At the hybrid DFT (HSE06) level, Rb₂PbF₄ (space group Pbam, no. 55) shows a calculated band gap of 5.0 eV. At the hybrid DFT (HSE06) level, Na2AlF6 (space group P21/c) shows a calculated band gap of 0.8 eV. At the hybrid DFT (HSE06) level, SiB₅C (space group C2/m, no. 12) shows a calculated band gap of 3.4 eV. According to hybrid DFT (HSE06), Na₃NiSc₂O₆ (space group C2/m, no. 12) has a calculated band gap of 2.1 eV. According to hybrid DFT (HSE06), Pb₂I₃Br (space group P6₃mc, no. 186) has a calculated band gap of 3.0 eV. According to MGGAC, alpha-Sr₂VO₄ (space group I4/mmm, no. 139) has a calculated band gap of 0.0 eV. In the lab, Sr2VO4 (I4/mmm) shows a band gap of 0.2 eV (film, optical conductivity). At the HISS level, LaRh₂Zn₃ (space group P6/mmm, no. 191) (+2% uniaxial strain along [1-100], other dimensions held) shows a calculated band gap of 0.0 eV. At the DFT (LDA) level, Sn₃Pb₅O₁₂ (space group P1, no. 1) shows a calculated band gap of 0.9 eV.